Simulation summary

Calculations on trigonal GaSc₂N₃ (space group P-3m1, trigonal) with DFT-PBEsol yield a lowest optical phonon at the zone centre (negative if imaginary) of 115.8 cm⁻¹, a mean linear thermal expansion coefficient at 300 K of 9.181 10⁻⁶/K, a thermal expansion coefficient across the c axis at 300 K of 8.758 10⁻⁶/K, a thermal expansion coefficient along the c axis at 300 K of 10.03 10⁻⁶/K, a mean Grüneisen parameter at 300 K of 1.976 and a heat capacity at constant pressure at 300 K of 117.48 J/(mol K).

With DFT-r2SCAN, we obtain for cubic Sn₁₂Ni₄Y (space group Im-3, cubic) an energy above hull of 64 meV/atom, a cohesive energy of 3.79 eV/atom, a states at Fermi level of 0.36 per eV per atom, an unenhanced Sommerfeld coefficient of 14.4 mJ/(mol K²), a density of 7.58 g/cm³ and a formation energy with spin-orbit coupling of -0.151 eV/atom.

Calculations on orthorhombic Co₄Hf₃Si₄ (space group Immm, orthorhombic) with r2SCAN, quasi-harmonic to first order, at constant pressure, with the electrons' part, if any yield a heat capacity at constant pressure at 300 K by r2SCAN of 249 J/(mol K).

With DFT-r2SCAN, we obtain for Zr2Ni2Sn (space group P4/mbm) an energy above hull of 46 meV/atom, a cohesive energy of 5.38 eV/atom, a states at Fermi level of 0.46 per eV per atom, an unenhanced Sommerfeld coefficient of 5.45 mJ/(mol K²), a density of 8.14 g/cm³ and a formation energy with spin-orbit coupling of -0.589 eV/atom.

Calculations on monoclinic VLiO₃ (space group P2₁/c, monoclinic) with r2SCAN+U, harmonic, at constant volume yield a harmonic heat capacity at 298 K by r2SCAN+U of 91.0 J/(mol K).

With PBEsol+DMFT, we obtain for cubic InAuNi₂ (space group Fm-3m, cubic) an electronic heat capacity coefficient γ of 7.740 mJ/(mol K²).

Calculations on monoclinic SnAl₂InS₆ (space group C2/c, monoclinic) with DFT-r2SCAN yield an energy above hull of 77 meV/atom, a cohesive energy of 3.93 eV/atom, a states at Fermi level of 0.20 per eV per atom, an unenhanced Sommerfeld coefficient of 4.8 mJ/(mol K²), a density of 3.60 g/cm³ and a formation energy with spin-orbit coupling of -0.869 eV/atom.

With PBEsol+DMFT, we obtain for a (010)-cut slab of Ru₂LaB₂ (about 9 Å thick) an electronic heat capacity coefficient γ of 5.955 mJ/(mol K²).

Calculations on hexagonal InAg₃Mg₅ (space group P6₃/mcm, hexagonal) with DFT-r2SCAN yield an energy above hull of 64 meV/atom, a cohesive energy of 2.29 eV/atom, a states at Fermi level of 0.27 per eV per atom, an unenhanced Sommerfeld coefficient of 5.67 mJ/(mol K²) and a density of 5.26 g/cm³.

Calculations on IrPtB (space group P21/m) with DFT-r2SCAN yield an energy above hull of 62 meV/atom, a cohesive energy of 6.56 eV/atom, a states at Fermi level of 0.35 per eV per atom, an unenhanced Sommerfeld coefficient of 2.49 mJ/(mol K²), a density of 17.28 g/cm³ and a formation energy with spin-orbit coupling of -0.201 eV/atom.

With r2SCAN+rVV10, we obtain for a-SiCOH (atomic ratio Si:C:O:H = 31:53:10:6, mass density 2.655 g cm⁻³) (remark: a learned potential made the glass) a vibrational entropy at 300 K of 1.137 k_B per atom and a zero-point energy of 129 meV/atom.

Calculations on orthorhombic Al₂CoLa (space group Cmcm, orthorhombic) with DFT-r2SCAN yield an energy above hull of 63 meV/atom, a cohesive energy of 4.40 eV/atom, a states at Fermi level of 0.43 per eV per atom, an unenhanced Sommerfeld coefficient of 4.00 mJ/(mol K²) and a density of 5.50 g/cm³.

Calculations on BiZrTaO6 (space group P-31c) with DFT-r2SCAN yield a vibrational entropy (50 K) of 25.2 J/(mol K), a vibrational entropy (100 K) of 65.7 J/(mol K), a vibrational entropy (200 K) of 143.1 J/(mol K), a vibrational entropy (298 K) of 207.0 J/(mol K), a vibrational entropy (600 K) of 343.8 J/(mol K) and a vibrational entropy (1000 K) of 453.6 J/(mol K).

Calculations on rhombohedral InAgPd₂Sc₄ (space group R-3m, rhombohedral) (-1% biaxial strain in the (11-20) plane) with PBEsol+DMFT yield an electronic heat capacity coefficient γ of 12.264 mJ/(mol K²).

In the lab, SnPd2U2 (P4/mbm) shows a Sommerfeld coefficient of 203 mJ/(mol K²) (from the specific heat). Calculations on tetragonal SnPd₂U₂ (space group P4/mbm, tetragonal) with DFT-r2SCAN yield an energy above hull of 27 meV/atom, a cohesive energy of 4.98 eV/atom, a states at Fermi level of 1.00 per eV per atom, an unenhanced Sommerfeld coefficient of 11.80 mJ/(mol K²), a density of 11.77 g/cm³ and a formation energy with spin-orbit coupling of -0.505 eV/atom.

With DFT-r2SCAN, we obtain for Mn3Pt4Al (space group I4/mmm) an energy above hull of 16 meV/atom, a cohesive energy of 5.33 eV/atom, a states at Fermi level of 0.18 per eV per atom, an unenhanced Sommerfeld coefficient of 3.36 mJ/(mol K²), a density of 13.75 g/cm³ and a formation energy with spin-orbit coupling of -0.806 eV/atom.